Simulation summary

Calculations on F8 Ge2 Hf1 (#12) with r²SCAN+rVV10 (remark: without LO-TO splitting) yield a highest Γ-point phonon frequency of 600 cm-1.

Calculations on Al1 F4 Ga3 S4 (#156) with r²SCAN+D3(BJ) (remark: without LO-TO splitting) yield a highest Γ-point phonon frequency of 821 cm-1.

Calculations on O8 S2 Sc1 Tl1 (#164) with r2SCAN meta-GGA (remark: has imaginary modes; without LO-TO splitting) yield a highest Γ-point phonon frequency of 1282 cm-1.

With Tersoff (force field), we obtain for Ge3Si5 (R3m) (-0.8% uniaxial strain along [0001]) (remark: without LO-TO splitting) a highest Γ-point phonon frequency of 515 cm-1.

With r²SCAN+D3(BJ), we obtain for phosphorus trifluoride (#40) (at a pressure of 1.5 GPa) (remark: without LO-TO splitting) a highest Γ-point phonon frequency of 845 cm-1.

With r²SCAN+U, we obtain for ZnCoGeO4 (P4122) (remark: without LO-TO splitting) a highest Γ-point phonon frequency of 717 cm-1.

With r²SCAN+U+rVV10, we obtain for CsTiBr3 (C2/m) (remark: without LO-TO splitting) a highest Γ-point phonon frequency of 254 cm-1.

Calculations on Fe1 Li1 O6 Se2 (#122) with r²SCAN+U (remark: without LO-TO splitting) yield a highest Γ-point phonon frequency of 849 cm-1.

With r2SCAN meta-GGA, we obtain for O6 Pb1 Ra1 Si2 (#63) (remark: without LO-TO splitting) a highest Γ-point phonon frequency of 1119 cm-1.

With SevenNet-l3i5 (machine-learned potential), we obtain for Cr6SnP (Pm-3) (remark: without LO-TO splitting) a highest Γ-point phonon frequency of 440 cm-1.

With DFT (PBEsol), we obtain for Br2 Cs1 F2 Rb1 (#107) (at a pressure of 1 GPa) (remark: without LO-TO splitting) a highest Γ-point phonon frequency of 299 cm-1.

Experiment gives Sr2Nb2O7 (Cmc21) a highest zone-centre phonon of 864.9 cm⁻¹ (300 K, Raman scattering). Calculations on layered perovskite strontium pyroniobate (#36) with HSE06 hybrid DFT (remark: without LO-TO splitting) yield a highest Γ-point phonon frequency of 882 cm-1.

With r2SCAN meta-GGA, we obtain for Al2 As1 Ga2 N3 (#25) (remark: without LO-TO splitting) a highest Γ-point phonon frequency of 667 cm-1.

Calculations on SrCa2N2 (P-3m1) with DFT (PBEsol) (remark: without LO-TO splitting) yield a highest Γ-point phonon frequency of 396 cm-1.

Calculations on CsRb2InBr3Cl (Pm) (-0.8% biaxial strain in the (001) plane) with r2SCAN meta-GGA (remark: without LO-TO splitting) yield a highest Γ-point phonon frequency of 138 cm-1.

With DFT (PBEsol), we obtain for Mo1 Nb2 Zr1 (#123) (remark: without LO-TO splitting) a highest Γ-point phonon frequency of 237 cm-1.

Calculations on BeCdSi2As4 (I-4) (-2.25% uniaxial strain along [001]) with r2SCAN meta-GGA (remark: without LO-TO splitting) yield a highest Γ-point phonon frequency of 471 cm-1.

With r2SCAN meta-GGA, we obtain for barium sulfite (#11) (remark: without LO-TO splitting) a highest Γ-point phonon frequency of 947 cm-1.

Calculations on RhFe3 (Pmmn) with DFT (PBEsol) (remark: doubtful; without LO-TO splitting) yield a highest Γ-point phonon frequency of 308 cm-1.

Calculations on Bi1 Ge2 S5 Sb1 (#8) (at the lattice parameters of Ge₂BiSbSe₅) with r2SCAN meta-GGA (remark: without LO-TO splitting) yield a highest Γ-point phonon frequency of 328 cm-1.

Calculations on O6 Pt1 Sr2 Ti1 (#87) with r2SCAN meta-GGA (remark: has imaginary modes; without LO-TO splitting) yield a highest Γ-point phonon frequency of 806 cm-1.

With SevenNet-l3i5 (machine-learned potential), we obtain for La2BiO2 (I4/mmm) (remark: without LO-TO splitting) a highest Γ-point phonon frequency of 408 cm-1.

Calculations on Co1 N2 Sn2 (#139) with MACE-MPA-0 (machine-learned potential) (remark: doubtful: it relaxed to a cell whose proportions differ from the given one's by over 8%; without LO-TO splitting) yield a highest Γ-point phonon frequency of 482 cm-1.

Calculations on Cl1 In1 Sb2 Se4 (#12) with r²SCAN+rVV10 (remark: without LO-TO splitting) yield a highest Γ-point phonon frequency of 201 cm-1.